First-principles data

Sc4Os7Ge6 in Im-3m by r2SCAN meta-GGA => E_above_hull 29 meV atom⁻¹, crystal binding energy relative to isolated atoms 6.14 eV atom⁻¹, total density of states (TDOS) at E_F 0.87 per eV per atom, unrenormalized Sommerfeld coefficient γ_0 34.7 mJ/(mol K²), ρ_calc 12.02 g cm⁻³, formation enthalpy with spin-orbit coupling -0.482 eV atom⁻¹
Li3Cu2Br6 in R-3m by r²SCAN+rVV10 => E_above_hull 46 meV atom⁻¹, crystal binding energy relative to isolated atoms 3.09 eV atom⁻¹, total density of states (TDOS) at E_F 0.57 per eV per atom, unrenormalized Sommerfeld coefficient γ_0 14.7 mJ/(mol K²), ρ_calc 4.49 g cm⁻³
RuCo6 in C2/m, ε_biax = -0.5% in the (100) plane by PBEsol+DMFT => electronic heat capacity coefficient 59.241 mJ/(mol K²)
GaAl4As2Bi3 in I-4m2 by PET-OMAD-S (machine-learned potential) => lowest zone-centre optic mode frequency (negative when imaginary) 36.91 1/cm, coefficient of linear expansion at room temperature averaged over the three principal axes 4.176 10⁻⁶/K, overall Grueneisen parameter (T = 300 K) 0.446, constant-pressure heat capacity at room temperature 231.6 J/(mol K), S(298.15 K) 374.6 J/(mol K)
LuCuS2 in Pnma by r2SCAN meta-GGA => phonon entropy S_ph(50 K) 18.4 J/(mol K), phonon entropy S_ph(100 K) 50.0 J/(mol K), phonon entropy S_ph(200 K) 101.2 J/(mol K), phonon entropy S_ph(298 K) 136.8 J/(mol K), phonon entropy S_ph(600 K) 203.6 J/(mol K), phonon entropy S_ph(1000 K) 254.0 J/(mol K)
LaNiSn in Pnma by r2SCAN meta-GGA => E_above_hull 3 meV atom⁻¹, crystal binding energy relative to isolated atoms 4.60 eV atom⁻¹, total density of states (TDOS) at E_F 0.68 per eV per atom, unrenormalized Sommerfeld coefficient γ_0 4.83 mJ/(mol K²), ρ_calc 7.81 g cm⁻³, formation enthalpy with spin-orbit coupling -0.650 eV atom⁻¹ [observed: Sommerfeld coefficient = 11.4 mJ/(mol K²) (at low temperatures, from the heat capacity)]
PdSn4Se3 in Pm by r²SCAN+rVV10 => E_above_hull 116 meV atom⁻¹, crystal binding energy relative to isolated atoms 3.68 eV atom⁻¹, total density of states (TDOS) at E_F 0.19 per eV per atom, unrenormalized Sommerfeld coefficient γ_0 3.52 mJ/(mol K²), ρ_calc 6.86 g cm⁻³, formation enthalpy with spin-orbit coupling -0.367 eV atom⁻¹
V2RhPt in Cmmm by PBEsol+DMFT => electronic heat capacity coefficient 12.008 mJ/(mol K²)